crystal, space group, system, theory, remark, theoretical band gap E_g [eV], lab value
ordered Sr₀.₇₅Ca₀.₂₅Se, P4/mmm, -, HSE06, -, 3.02, -
GaAg₁₅Mg₄, P4/mmm, -, r2SCAN, -, 0.00, -
CrAuF₃, C2/m, -, r2SCAN+U, -, 0.00, -
In₃PdRu₂Sc₃, P6̄2m, "(101̄0) facet, 6.6 Å film", MS-PBEl, -, 0.00, -
Li2CaMgBr4Cl2, P1, -, M11, -, 10.68, -
Mg2Si2AsP3, C2, -, HSE06, -, 1.92, -
cobalt diselenide, C2/m, -, HSE06, -, 0.00, "CoSe2 (phase not stated): band gap 0 eV (a metal, no gap)"
CrAs₂Se₆, R3, +2.4% biaxial strain in the (0001) plane, HSE06, -, 0.00, -
AuRh₅Fe₄, P4/mmm, -, r2SCAN, -, 0.00, -
FePO4, Cmcm, -, r2SCAN+U, -, 2.32, -
Sc₂S₀.₇₅Se₂.₂₅, Fddd, configurationally random alloy, HSE06, -, 1.55, -
half-Heusler SnPtU, -, -, r2SCAN, -, 0.00, -
TbTmSi2O7, C2, -, HSE06, 4f levels left out, 6.55, -
Ba2Pd2Pt, Immm, -, r2SCAN, -, 0.00, -
GaNbO4, P2/c, -, HSE06, -, 4.67, -
Cu₂YGdO₄, P3̄m1, -, HSE06, -, 3.92, -
CsHgBr3, C2/c, -, HSE06, -, 2.04, "CsHgBr3 (trigonal noncentrosymmetric, P32): band gap 3.0 eV (powder, UV-vis diffuse reflectance)"
ordered SnSe₁.₅S₀.₅, Pm, -, HSE06, -, 1.36, -
AgCs₃O₂, Pnnm, -, HSE06, -, 2.86, -
orthorhombic copper cadmium germanium sulfide, -, "+1.6% uniaxial strain along [001], other dimensions held", sX-LDA, -, 1.75, "unstrained Cu2CdGeS4 (orthorhombic, Pmn21): band gap 2.05 eV"
Hf3Bi, I-4, -, r2SCAN, -, 0.00, -
Ga₂Au₂ErSr, P3̄m1, -, r2SCAN, -, 0.00, -
Rb2SrCr3H12, R-3m, -, HSE06, -, 0.00, -
IrGeSe, P21, "(001) surface, 14.2 Å film", PBEsol, -, 0.00, -